Within r2SCAN, orthorhombic Sc2Ge (Pnma) is found to have a largest local moment of 0.51 Bohr magnetons, a magnetisation μ_0M of 0.35 T, an absolute spin polarisation at the Fermi level of 2 % and a ferromagnetic stabilization energy relative to the lowest competing magnetic order of 33 meV per magnetic atom.
orthorhombic LiCu2Mn6Te9 (Imm2) was studied in r2SCAN, where its largest local moment equals 4.31 Bohr magnetons, its magnetisation μ_0M equals 0.59 T, its absolute spin polarisation at the Fermi level equals 100 % and its ferromagnetic stabilization energy relative to the lowest competing magnetic order equals 52 meV per magnetic atom.
Within r2SCAN+rVV10, monoclinic Fe3CrC2O4F12 (Cm) is found to have a largest local moment of 4.01 Bohr magnetons, a magnetisation μ_0M of 0.08 T and a ferromagnetic stabilization energy relative to the lowest competing magnetic order of -75 meV per magnetic atom.
Within r2SCAN+U, BaLaCoRuO6 (P21) is found to have a largest local moment of 2.58 Bohr magnetons, a magnetisation μ_0M of 0.00 T and a ferromagnetic stabilization energy relative to the lowest competing magnetic order of -17 meV per magnetic atom.
Within r2SCAN, monoclinic Ba3Pt2O7 (Cc) (remark: the magnetic order is undecided) is found to have a largest local moment of 0.31 Bohr magnetons, a magnetisation μ_0M of 0.06 T and a ferromagnetic stabilization energy relative to the lowest competing magnetic order of 1 meV per magnetic atom.
cubic Sr6Sn2N (Fm-3m) was studied in r2SCAN, where its largest local moment equals 0.03 Bohr magnetons.
monoclinic Cu9Nb8O24 (C2/m) was studied in r2SCAN (remark: the magnetic order is undecided), where its largest local moment equals 0.07 Bohr magnetons and its magnetisation μ_0M equals 0.02 T.
tetragonal CrPt2 (P4/mmm) was studied in r2SCAN, where its largest local moment equals 3.20 Bohr magnetons, its magnetisation μ_0M equals 0.00 T, its absolute spin polarisation at the Fermi level equals 0.00 % and its ferromagnetic stabilization energy relative to the lowest competing magnetic order equals -278 meV per magnetic atom.
cubic Co2AlSi (Fm-3m) was studied in r2SCAN, where its largest local moment equals 0.74 Bohr magnetons, its magnetisation μ_0M equals 0.33 T, its absolute spin polarisation at the Fermi level equals 56 % and its ferromagnetic stabilization energy relative to the lowest competing magnetic order equals 59 meV per magnetic atom.
Within r2SCAN+rVV10, triclinic Y2FeS5 (P1) is found to have a largest local moment of 3.41 Bohr magnetons, a magnetisation μ_0M of 0.00 T, an absolute spin polarisation at the Fermi level of 17 % and a ferromagnetic stabilization energy relative to the lowest competing magnetic order of -165 meV per magnetic atom.
Within r2SCAN+U, monoclinic barium chromate(V) (C2) is found to have a largest local moment of 0.77 Bohr magnetons, a magnetisation μ_0M of 0.11 T and a ferromagnetic stabilization energy relative to the lowest competing magnetic order of 1 meV per magnetic atom.
Within r2SCAN, NiVO4 (C2/m) (remark: the magnetic order is undecided) is found to have a largest local moment of 0.90 Bohr magnetons, a magnetisation μ_0M of 0.18 T and a ferromagnetic stabilization energy relative to the lowest competing magnetic order of 1 meV per magnetic atom.
Within r2SCAN+U, 12R-Rb2LiFeF6 (remark: the magnetic order is undecided) is found to have a largest local moment of 4.11 Bohr magnetons, a magnetisation μ_0M of 0.00 T and a ferromagnetic stabilization energy relative to the lowest competing magnetic order of 0.0 meV per magnetic atom.
tetragonal CoAs2O4 (P42/mbc) was studied in r2SCAN+U, where its largest local moment equals 2.59 Bohr magnetons, its magnetisation μ_0M equals 0.00 T and its ferromagnetic stabilization energy relative to the lowest competing magnetic order equals -6 meV per magnetic atom.
monoclinic Co2Zr2TaN5 (C2/m) was studied in r2SCAN, where its largest local moment equals 1.84 Bohr magnetons, its magnetisation μ_0M equals 0.00 T and its ferromagnetic stabilization energy relative to the lowest competing magnetic order equals -24 meV per magnetic atom.
Co3RuGa4 (Pmmm) was studied in r2SCAN, where its largest local moment equals 0.90 Bohr magnetons, its magnetisation μ_0M equals 0.00 T and its absolute spin polarisation at the Fermi level equals 0.00 %.
Within r2SCAN, CrFeNi2 (P4/mmm) is found to have a largest local moment of 2.93 Bohr magnetons, a magnetisation μ_0M of 0.00 T, an absolute spin polarisation at the Fermi level of 0.00 % and a ferromagnetic stabilization energy relative to the lowest competing magnetic order of -96 meV per magnetic atom.
Within r2SCAN, rhombohedral AlV4S8 (remark: the magnetic order is undecided) is found to have a largest local moment of 1.68 Bohr magnetons, a magnetisation μ_0M of 0.05 T and a ferromagnetic stabilization energy relative to the lowest competing magnetic order of -2 meV per magnetic atom.
Within r2SCAN, orthorhombic ErMnGe (Pnma) (remark: 4f moments left out) is found to have a largest local moment of 3.74 Bohr magnetons, a magnetisation μ_0M of 0.00 T, an absolute spin polarisation at the Fermi level of 0.00 % and a ferromagnetic stabilization energy relative to the lowest competing magnetic order of -77 meV per magnetic atom. In experiments on ErMnGe (Pnma), the ordered moment is 7.51 μB (for Er, 2 K).
tetragonal CuMg30MnO32 (P4/mmm) was studied in r2SCAN+U (remark: the magnetic order is undecided), where its largest local moment equals 4.10 Bohr magnetons, its magnetisation μ_0M equals 0.08 T and its ferromagnetic stabilization energy relative to the lowest competing magnetic order equals -131 meV per magnetic atom.
monoclinic Cd3MnFe7GaS16 (C2) was studied in r2SCAN, where its largest local moment equals 4.14 Bohr magnetons, its magnetisation μ_0M equals 0.00 T and its ferromagnetic stabilization energy relative to the lowest competing magnetic order equals -441 meV per magnetic atom.
Ga3Al10O17 (R-3m) was studied in r2SCAN (remark: the magnetic order is undecided), where its largest local moment equals 0.11 Bohr magnetons, its magnetisation μ_0M equals 0.04 T and its absolute spin polarisation at the Fermi level equals 90 %.
inverse perovskite Ti3InN was studied in r2SCAN, where its largest local moment equals 0.39 Bohr magnetons, its magnetisation μ_0M equals 0.00 T, its absolute spin polarisation at the Fermi level equals 0.00 % and its ferromagnetic stabilization energy relative to the lowest competing magnetic order equals -16 meV per magnetic atom.
tetragonal BaLuCuFeO5 (P4mm) was studied in r2SCAN, where its largest local moment equals 3.57 Bohr magnetons, its magnetisation μ_0M equals 0.00 T and its ferromagnetic stabilization energy relative to the lowest competing magnetic order equals -156 meV per magnetic atom.
rhombohedral CaLa2CoO6 (R-3) was studied in r2SCAN+rVV10 (remark: the magnetic order is undecided), where its largest local moment equals 0.86 Bohr magnetons, its magnetisation μ_0M equals 0.09 T and its ferromagnetic stabilization energy relative to the lowest competing magnetic order equals 1 meV per magnetic atom.
Ru2AgGe (P63/mmc) was studied in r2SCAN (remark: the magnetic order is undecided), where its largest local moment equals 0.32 Bohr magnetons, its magnetisation μ_0M equals 0.13 T, its absolute spin polarisation at the Fermi level equals 31 % and its ferromagnetic stabilization energy relative to the lowest competing magnetic order equals 1 meV per magnetic atom.
Within r2SCAN+rVV10, triclinic Zn2MnWS6 (P1) is found to have a largest local moment of 3.04 Bohr magnetons, a magnetisation μ_0M of 0.00 T, an absolute spin polarisation at the Fermi level of 0.00 % and a ferromagnetic stabilization energy relative to the lowest competing magnetic order of -36 meV per magnetic atom.
U2Rh12Si7 (P-3) was studied in r2SCAN (remark: the magnetic order is undecided), where its largest local moment equals 2.04 Bohr magnetons, its magnetisation μ_0M equals 0.16 T, its absolute spin polarisation at the Fermi level equals 30 % and its ferromagnetic stabilization energy relative to the lowest competing magnetic order equals 0.0 meV per magnetic atom.
Within r2SCAN+rVV10, trigonal Mn2GeTaSe6 (P3) is found to have a largest local moment of 4.40 Bohr magnetons, a magnetisation μ_0M of 0.00 T and a ferromagnetic stabilization energy relative to the lowest competing magnetic order of -45 meV per magnetic atom.
Within r2SCAN, Ba2DyReO6 (Fm-3m) (remark: 4f moments left out) is found to have a largest local moment of 0.86 Bohr magnetons, a magnetisation μ_0M of 0.00 T, an absolute spin polarisation at the Fermi level of 0.00 % and a ferromagnetic stabilization energy relative to the lowest competing magnetic order of -10 meV per magnetic atom.
Within r2SCAN, monoclinic ScIrO4 (P21/c) is found to have a largest local moment of 0.68 Bohr magnetons, a magnetisation μ_0M of 0.00 T and a ferromagnetic stabilization energy relative to the lowest competing magnetic order of -47 meV per magnetic atom.
Within HSE06, monoclinic Mn2GeWO6 (P21/c) is found to have a largest local moment of 4.16 Bohr magnetons, a magnetisation μ_0M of 0.90 T and a ferromagnetic stabilization energy relative to the lowest competing magnetic order of 8 meV per magnetic atom.